Computed values

r²SCAN with HSE06 band edges predicts that the oxygen self-interstitial in Ba2Bi2O7 (space group Imma) (in equilibrium with the phases into which the crystal would decompose) has a formation energy with the Fermi level at midgap of 0.46 eV. HSE06 hybrid DFT predicts that PbFeBrCl4 (space group P-1) has a computed smallest direct band-gap energy Eg,dir of 2.69 eV and a computed Eg^SOC of 2.66 eV. r²SCAN+rVV10 gives K4(O2)F2 (space group C2/m) a ΔHf of -2.06 eV/atom. r²SCAN+rVV10 predicts that a Bi2Te2Se(0001) (R-3m)/CaF2(111) (Fm-3m) stack has an ideal work of separation of 0.204 J/m², a minimum distance across the interface d_min of 3.19 angstrom and an interfacial dipole shift of 0.113 eV. HSE06 hybrid DFT predicts that electrons in NaTmS2 (space group R-3m) has a Seebeck coefficient at 300 K and a carrier concentration of 1e+18 cm⁻³ of -530 μV/K, a Seebeck coefficient at 300 K and a carrier concentration of 1e+19 cm⁻³ of -334 μV/K, a Seebeck coefficient at 300 K and a carrier concentration of 1e+20 cm⁻³ of -152 μV/K and a Seebeck coefficient at 300 K and a carrier concentration of 1e+21 cm⁻³ of -41 μV/K. r2SCAN meta-GGA predicts that Y7Ru2Se2 (space group Imm2) has a ruthenium electric field gradient (Vzz) of -9.04 ×10²¹ V/m², a ηQ(Ru) of 0.65, an abs(CQ) for Ru of 101 MHz and a maximum ruthenium nuclear quadrupole resonance (NQR) frequency of 28.2 MHz. GGA-PBEsol gives NaAcPb2Se2S2 (space group Imm2) a computed band gap of 0.73 eV. r²SCAN+rVV10 predicts that PdTe5 (space group P2/m) has a density of states at the Fermi level with spin-orbit coupling of 0.38 per eV per atom. r²SCAN+U+rVV10 gives Tl2VCl3F (space group Immm) (remark: elastically unstable) a 44 component of the elastic stiffness tensor in Voigt notation of 2.2 GPa, a 55 component of the elastic stiffness tensor in Voigt notation of -4.1 GPa and a 66 component of the elastic stiffness tensor in Voigt notation of 21.0 GPa. r2SCAN meta-GGA predicts that RhZn2Ga (space group P4/mmm) has a computed band gap of 0.00 eV. r2SCAN meta-GGA predicts that a MnNi2CdSb2(103) slab (space group I-42d) has a γ_surf of 1.06 J/m². r²SCAN with HSE06 band edges predicts that selenium replacing phosphorus in Na2Ge3P3 (space group C2/m) (site 4i at 0.25 0 0.8, in the growth that favours it most) (remark: further charges may be stable) has a formation energy in the +1 charge state with the Fermi level at the valence band maximum of 0.27 eV. HSE06 hybrid DFT predicts that Sc3US6 (space group P21/m) has a computed band gap of 0.46 eV. r2SCAN meta-GGA predicts that Ti4Ni3Pt2 (space group C2/m) has an electronic density of states at the Fermi level N(EF) of 0.91 per eV per atom. r2SCAN meta-GGA predicts that the (11-20) surface of w-BN (space group P63mc) (ending in BN over BN) has an unoccupied surface-state position below the conduction band edge of 1.40 eV and a mean in-plane tensile surface stress of -1.4 N/m. r2SCAN meta-GGA predicts that gallium replacing tin in La3Sn4Bi (space group I4/mcm) (1 in 16) has an electronic density of states near the Fermi level (within about 0.4 eV) of 0.521 states/eV per atom. r2SCAN meta-GGA gives a HfTi2Nb4Mo(100) slab (space group C2/m) a γ_surf of 2.18 J/m². r2SCAN meta-GGA predicts that laffittite (AgHgAsS3) has a 46 component of the elastic stiffness tensor in Voigt notation of -6.2 GPa. r2SCAN meta-GGA predicts that CaMgGeO4 olivine has a computed band gap of 4.38 eV. HSE06 hybrid DFT predicts that TaMnPd6 (space group P-6m2) has a net magnetization of 0.57 μB/atom. Experiment gives C12H10CoKN10 (C2/c) a volume of 12.08 Å³/atom (93 K, diffraction). r²SCAN+rVV10 gives C12H10CoKN10 (space group C2/c) an atomic volume of 11.7 Å³ per atom. r2SCAN meta-GGA predicts that ScIrSi2 (space group Pnma) has a 44 component of the elastic stiffness tensor in Voigt notation of 99.7 GPa, a 55 component of the elastic stiffness tensor in Voigt notation of 105 GPa and a 66 component of the elastic stiffness tensor in Voigt notation of 73.4 GPa. HISS+SOC gives a (101) film of RhAuIn4 (about 7 Å thick ({111} on the underlying cubic axes), with Ga for the outermost In) a computed band gap of 0.00 eV. r²SCAN+U predicts that MgMn8Si10O30 (space group P1) has an E above hull of 46 meV/atom and a mass per unit volume of 3.59 g/cm^3. r2SCAN meta-GGA gives MnNiAs (space group P-62m) a square root of the per-axis mean-square displacement (MSD) of Mn at 298 K of 0.090 angstrom, a square root of the per-axis mean-square displacement (MSD) of Ni at 298 K of 0.092 angstrom and a square root of the per-axis mean-square displacement (MSD) of As at 298 K of 0.079 angstrom. r2SCAN meta-GGA gives MnNiRhGe (space group I-4m2) a mass per unit volume of 9.28 g/cm^3. r²SCAN+SOC predicts that electrons in Sn3O4 (tritin tetroxide) (space group P21/c) has a Seebeck coefficient at 900 K and a carrier concentration of 1e+18 cm⁻³ of -631 μV/K, a Seebeck coefficient at 900 K and a carrier concentration of 1e+19 cm⁻³ of -434 μV/K, a Seebeck coefficient at 900 K and a carrier concentration of 1e+20 cm⁻³ of -240 μV/K and a Seebeck coefficient at 900 K and a carrier concentration of 1e+21 cm⁻³ of -81 μV/K. r2SCAN meta-GGA gives L12 FePt3 (space group Pm-3m) (remark: metallic, and in good metals electrons carry most of the heat) a κe at 300 K (Wiedemann–Franz, PBEsol) of 33 W/(m·K), a bulk-to-shear modulus ratio of 2.62, a longitudinal speed of sound of 4.56 km/s, a transverse speed of sound of 2.29 km/s, a mean sound velocity vm of 2.57 km/s, a characteristic Debye temperature Θ of 313 K and a minimum lattice contribution to the thermal conductivity of 0.85 W/(m·K). r²SCAN-L predicts that KTaO3 (space group Pm-3m) (remark: doubtful) has a directionally averaged hole effective mass (harmonic mean) of 1.557 mₑ. HSE06 hybrid DFT predicts that NaBaTaTcO6 (space group F-43m) has a Young's modulus E from the HSE06 hybrid functional of 293 GPa, a G_HSE06 of 117 GPa and a K0 of 198 GPa. r²SCAN+SOC gives electrons in SrGe2 (strontium digermanide) (space group P-3m1) (remark: The undoped crystal's own electrons and holes change the coefficient by 10 μV/K or more up to 10²¹ per cm³ at 300 K, up to 10²¹ at 600 K and up to 10²¹ at 900 K, and the second set's often at heavier doping and lower temperature too. Those values hang on the overlap, and on giving electrons and holes the same relaxation time. r2SCAN can close a real gap. HSE06 gives these bands no gap) a (PF/τ)_max (300 K) of 8.5 ×10¹⁰ W/(m K² s), a (PF/τ)_max (600 K) of 36 ×10¹⁰ W/(m K² s) and a (PF/τ)_max (900 K) of 72 ×10¹⁰ W/(m K² s). r²SCAN+rVV10 shifted to the HSE06 gap gives C12H14N4O2 (space group P21/c) an absorption threshold for vertical transitions at α = 1 μm⁻¹ of 4.20 eV, a computed blueshift of the absorption onset from the bandgap of 0.08 eV, an absorption threshold for vertical transitions at α = 10 μm⁻¹ of 4.21 eV, a coefficient of direct absorption for 589 nm light of 0.00 per μm and a limiting efficiency of a 0.5-micrometre-thick solar cell based on the direct absorption spectrum of 0.0 %.